Simulation summary

G₀W₀@HSE06 predicts that chalcopyrite LiGaTe2 has a least direct gap by G0W0 from HSE06 of 3.11 eV and an excess of the least direct gap over the band gap by G0W0 from HSE06 of 0.00 eV. Experimentally, it has a band gap of 2.41 eV.